First-principles data

- Cl8 Na3 Os1 (C222, orthorhombic): r2SCAN+rVV10 magnetic moment per atom 0.00 μ_B/atom
- Ir2Ni5Ga (Fmmm): SevenNet-l3i5 (machine-learned potential) minimum optical phonon frequency ω_min at the Γ point (imaginary modes negative) 82.13 cm⁻¹
- Au3 In6 Sr1 (P2_1/m, monoclinic): DFT-r2SCAN average Bader volume of Sr 19.1 Å3, average Bader volume of Au 27.5 Å3, average Bader volume of In 23.6 Å3
- Ba2 Bi2 O7 (Imma, orthorhombic), absolute temperature 300 K: DFT-r2SCAN size of cubic forces relative to harmonic forces in per cent for classical thermal motion 17, four-phonon percentage of the total scattering rate of heat-carrying phonons 11, coherences' conductivity κC as a percentage of total lattice thermal conductivity 15
- Y6TiBi2 (P-62m): r2SCAN+rVV10 absolute value of the nuclear quadrupole coupling constant of bismuth 17.6 MHz, highest NQR transition frequency for Bi 2.93 MHz
- Ag2 La1 Rh1 (I4/mmm, tetragonal): DFT-r2SCAN EFG tensor eigenvalue Vzz for Ag 4.72 ×10²¹ V/m², EFG asymmetry parameter η at the Ag site 0.00
- K2 P2 Pd1 (Cmcm, orthorhombic): r2SCAN with spin–orbit coupling (remark: The undoped crystal's own electrons and holes change the coefficient by 10 μV/K or more up to 10¹⁸ per cm³ at 900 K, and the second set's often at heavier doping and lower temperature too. Those values hang on the gap, and on giving electrons and holes the same relaxation time. r2SCAN usually makes a gap too narrow. HSE06 gives these bands a gap of 1.77 eV) undoped electrical conductivity over relaxation time at 600 K 0.00081 ×10¹⁸ per Ω m s, undoped electrical conductivity over relaxation time at 900 K 0.041 ×10¹⁸ per Ω m s
- Ag4 Sc5 Y1 (P4/mmm, tetragonal): DFT-r2SCAN relative change in magnetic moment per unit volumetric strain, (dM/M)/(dV/V) -0.60, bulk modulus under hydrostatic loading 72.5 GPa
- Cl3 Cu1 Rb2 (Pnma, orthorhombic): r2SCAN+rVV10 pressure derivative of the band gap 150 meV/GPa, theoretical volumetric deformation potential of the energy gap -3.54 eV, theoretical dE_g^dir/d ln V -3.54 eV, bulk modulus under hydrostatic loading 23.5 GPa
- Ba2BiGa11O20 (Cm): DFT-r2SCAN electron effective mass at 7° from c* 0.53 mₑ, electron mass 7° off the a-axis 0.77 mₑ, electron m* (∥ b) 1.5 mₑ
- Fe1 In1 O3 (R32, rhombohedral): DFT-r2SCAN mean atomic volume 11.4 Å3/atom; vs measured: Fe1 In1 O3 (P63/mmc): volume = 11.67 Å³/atom (296 K, diffraction)
- In2 La1 Pd1(021) surface (Cmcm, orthorhombic), top layer La, then In: DFT-r2SCAN outward displacement of the outermost La atoms relative to the slab centre -0.27 Å
- Fm-3m NaCl(100) on R3m BaTiO3(11-20): r2SCAN+rVV10 work of separation 0.530 J/m², smallest cross-interface atomic separation 2.27 Å, potential step due to the interface dipole -0.0166 eV
- As5 U1 Y4 (I4/m, tetragonal): DFT-r2SCAN ħω_p 2.34 eV, Fermi velocity vF (rms) 4.33 ×10⁵ m/s, ρ0 × λ 43.9 ×10⁻¹⁶ Ω m², min. plasma freq. 2.30 eV, maximum plasma frequency 2.42 eV, ρλ along the most favorable axis 38.7 ×10⁻¹⁶ Ω m²
- B2 Li2 O6 Zr1 (R-3m, rhombohedral): DFT-PBEsol (remark: without LO-TO splitting) highest phonon wavenumber at q = 0 (without LO–TO splitting) 1227 cm⁻¹
- Ba1 Mo1 O6 W1 (P-31c, trigonal): DFT-HSE06 maximum local spin moment 1.640 Bohr magnetons
- Ba6Ti5OS15 (C2221): DFT-r2SCAN electron effective mass for density of states calculations 1.4 mₑ, effective DOS Nc (T = 300 K) 4.3e+19 cm⁻³, energy difference between the first and second conduction bands 0.00 eV, effective hole mass 1.6 mₑ, density-of-states mass md* for holes 2.6 mₑ, effective density of states at the valence band edge at room temperature 1e+20 cm⁻³
- C1 Mn6 N2 (P-31m, trigonal): PBEsol+DMFT largest screened d-shell local moment in the paramagnetic phase 1.570 Bohr magnetons, largest instantaneous d-shell moment m_inst 2.481 Bohr magnetons, quasiparticle mass renormalisation 3.521
- P63/mcm Ti5Si3(10-10) on Pbcn CaNb2O6(010): r2SCAN+rVV10 with HSE06 band edges (remark: this method failed a lab check: a barrier's change between two metals on one substrate) n-type SBH 0.725 eV, p-type SBH 4.56 eV
- Cr3Si on BeTe(110): r2SCAN with HSE06 band edges (remark: this method failed a lab check: a barrier's change between two contacts on one III–V crystal; this method failed a lab check: a barrier's change between two nitrides or other such compounds on Si or Ge) n-type SBH 2.01 eV, p-type SBH 0.396 eV
- Pd4 Y3 (R-3, rhombohedral): DFT-r2SCAN Y 4d PDOS at EF (states/eV/Y atom) 0.51, Pd 4d PDOS at EF (states/eV/Pd atom) 0.084
- scheelite-type lutetium vanadate (I4_1/a, tetragonal), under biaxial strain of +1.2% in the (110) plane: DFT-PBEsol minimum optical phonon frequency ω_min at the Γ point (imaginary modes negative) 105.8 cm⁻¹, average high-frequency dielectric constant 5.292, long-wavelength index of refraction (isotropic average) 2.300
- Li3Er2YSe6 (C2/m): r2SCAN shifted to the HSE06 gap index of refraction at 589 nm for light polarized perpendicular to the ab-plane 2.52, refractive index along the a axis at 589 nm 2.66, real part of the refractive index for E ∥ b at 589 nm 2.66
- MgSnF4 (P-1), (001) surface, ending in Sn over 2 F: DFT-r2SCAN direction-averaged surface stress (tensile positive) 0.1 N/m